At the r2SCAN+rVV10 level, C4H6O4Zn in No. 14 shows an average volume per atom of 9.9 Å³/atom. Experiment gives it a volume of 11.04 Å³/atom (293 K, diffraction). According to r2SCAN, KNa3N4Cl2 in Cm has an average volume per atom of 18.4 Å³/atom. At the r2SCAN+rVV10 level, NaHfVSe4 in No. 8 shows an average volume per atom of 24.4 Å³/atom. According to PET-OMAD-S (machine-learned potential), AgBiTe2 in No. 123 has an average volume per atom of 28.5 Å³/atom. When AgBiTe2 (P-3m1) is measured, the volume is 29.89 Å³/atom (diffraction). At the r2SCAN level, MnNi3 in No. 139 shows an average volume per atom of 11.2 Å³/atom. Experiment gives MnNi3 (Pm-3m) a volume of 11.60 Å³/atom (diffraction). At the r2SCAN level, Ca2SnSe2S in No. 44 (ε_biax = +1.5% in the (001) plane) shows an average volume per atom of 26.3 Å³/atom. According to r2SCAN, Sn4C in No. 63 has an average volume per atom of 31.7 Å³/atom. At the B3LYP level, PbO in No. 129 (remark: it relaxed far from the starting structure) shows an average volume per atom of 27.5 Å³/atom. In the lab, PbO (P4/nmm) shows a volume of 19.63 Å³/atom (78 K, diffraction). According to r2SCAN+rVV10, Th3In in No. 221 has an average volume per atom of 30.1 Å³/atom. At the HSE06 level, In3Al4P4Bi3 in R3m shows an average volume per atom of 27.6 Å³/atom. At the r2SCAN level, perovskite KZnF3 in Pm-3m shows an average volume per atom of 13.2 Å³/atom. Experimentally, it has a volume of 13.29 Å³/atom (diffraction). At the MACE-MPA-0+D3(BJ) (machine-learned potential) level, CsRb2ReO4 in No. 82 (ε_biax = +1.6% in the (001) plane) shows an average volume per atom of 22.3 Å³/atom. According to r2SCAN+rVV10, CrP4 in C2/c has an average volume per atom of 15.4 Å³/atom. According to r2SCAN, Ra2SiO4 in No. 15 has an average volume per atom of 18.3 Å³/atom. According to r2SCAN+rVV10, tetragonal CoSe has an average volume per atom of 18.7 Å³/atom. Experimentally, CoSe (P63/mmc) has a volume of 15.12 Å³/atom (diffraction). According to r2SCAN+U, Cs3K2PuF9 in No. 164 has an average volume per atom of 23.0 Å³/atom. At the r2SCAN+U level, Rb2NaUI6 in P21/c shows an average volume per atom of 45.1 Å³/atom. According to r2SCAN, Al4BAs5 in No. 160 has an average volume per atom of 21.1 Å³/atom. At the r2SCAN level, the random-alloy phase of GaxAl1−xAs (x = 0.891) in No. 216 shows an average volume per atom of 22.8 Å³/atom. According to r2SCAN, CeMgTcN3 in P21/m has an average volume per atom of 12.1 Å³/atom. At the HSE06 level, Y2C3N6 in No. 12 (ε_biax = +1.2% in the (001) plane) shows an average volume per atom of 13.0 Å³/atom. According to B3LYP, rock-salt BaSe in Fm-3m has an average volume per atom of 38.2 Å³/atom. Measurements on BaSe (Fm-3m) find a volume of 35.94 Å³/atom (diffraction). At the r2SCAN+rVV10 level, C2H7N7O3 in No. 43 shows an average volume per atom of 9.8 Å³/atom. In the lab, it shows a volume of 10.28 Å³/atom (293 K, diffraction). According to MACE-MPA-0 (machine-learned potential), CuInSiTe4 in I-4 has an average volume per atom of 32.3 Å³/atom.